1. NbTaMg₄N₆ [#8]: PBEsol theoretical bandgap energy 2.8 eV
2. Cs2KPaS4 [P2/m]: HSE06 theoretical bandgap energy 2.7 eV
3. Pb₂Zn₃CdO₈ [#166]: r2SCAN theoretical bandgap energy 0.0 eV
4. Pt₃Na₂B [#212], no spin: r2SCAN theoretical bandgap energy 0.0 eV
5. SnGe₅SeTe₅ [#8]: HSE06 theoretical bandgap energy 0.7 eV
6. NbInTlCsTe₄ [#23]: DD-r2SCANH theoretical bandgap energy 2.0 eV
7. Sc8PSe4S3 [R-3m]: r2SCAN theoretical bandgap energy 0.0 eV
8. ZnMg₂SSe₂ [#156]: HSE06 theoretical bandgap energy 3.1 eV
9. Cd₇ZnSeTe₇ [#25]: M06 theoretical bandgap energy 1.7 eV
10. Mo₂NbTe₄Se₂ [#160]: r2SCAN+rVV10 theoretical bandgap energy 0.0 eV
11. SrGe4O9 [P321]: HSE06 theoretical bandgap energy 5.2 eV
12. AlIn₂As₂Sb [#164]: r2SCAN+D4 theoretical bandgap energy 0.0 eV
13. Sb₂OSe₂ [#12]: HSE06+D3 theoretical bandgap energy 1.2 eV
14. Ni₃Cs₂F₈ [#12]: HSE06 theoretical bandgap energy 6.0 eV
15. RuV₅Si₂ [#115], on the lattice of V5RuGe2: PBEsol theoretical bandgap energy 0.0 eV
16. Al₂GaN₃ [#119]: r2SCAN theoretical bandgap energy 3.8 eV [experiment: Al2GaN3 (alloy, P63mc): band gap = 4.87 eV (film, optical transmittance and reflectance)]